DFT results

Q: What does HSE06+D3 give for ZnGeS3 in R-3?
A: The calculated band gap is 1.96 eV.

Task: estimate the hybrid DFT (HSE06) result for NaGaTe2 in R-3m.
Answer: calculated band gap 0.00 eV

Task: estimate the HSE06+D3 result for Li2TiI6 in R-3.
Answer: calculated band gap 1.83 eV

Q: What does hybrid DFT (HSE06) give for C7H19Cl2N3OPtS in Cc?
A: The calculated band gap is 4.28 eV.

Task: estimate the HISS+SOC result for HfTaNb in Imma (fixed HfTaW cell).
Answer: calculated band gap 0.00 eV

Task: estimate the r2SCAN+SOC result for trimolybdenum phosphide (Mo3P) in Pm-3n.
Answer: calculated band gap 0.00 eV
Measurements on Mo3P (I-42m) find a band gap of 0 eV (a metal, no gap).

Q: What does hybrid DFT (HSE06) give for the (101) surface plane of MgZrN2 in I4_1/amd (slab thickness = 8.0 Å)?
A: The calculated band gap is 2.71 eV.

Q: What does hybrid DFT (HSE06) give for Li4ZnFeO6 in C2?
A: The calculated band gap is 1.12 eV.

Q: What does r2SCAN+rVV10 give for C4H2O4Pb in P2_1/c?
A: The calculated band gap is 3.42 eV.

Q: What does TPSS give for Rb2PbTe2 in Ibam (biaxially strained by +1.5% in the (001) plane)?
A: The calculated band gap is 1.57 eV.

Q: What does DFT (PBEsol) give for Ca2LiAuIn4 in Amm2 (fixed Sr2LiAuIn4 cell)?
A: The calculated band gap is 0.00 eV.

Task: estimate the hybrid DFT (HSE06) result for Tl4PuSe4 in C2/m.
Answer: calculated band gap 0.51 eV

Task: estimate the DFT (r2SCAN) result for Mg2Au8Zn in Immm.
Answer: calculated band gap 0.00 eV

Q: What does DFT (r2SCAN) give for lanthanum difluoride (LaF2) in I4/mmm?
A: The calculated band gap is 0.00 eV.

Task: estimate the G0W0 from r2SCAN result for alpha-bismuth triborate (at the r2SCAN geometry).
Answer: calculated band gap 6.38 eV
Experimentally, it has a band gap of 4.55 eV (single crystal).

Task: estimate the hybrid DFT (HSE06) result for Fe(SO4)2 in C2/m.
Answer: calculated band gap 0.00 eV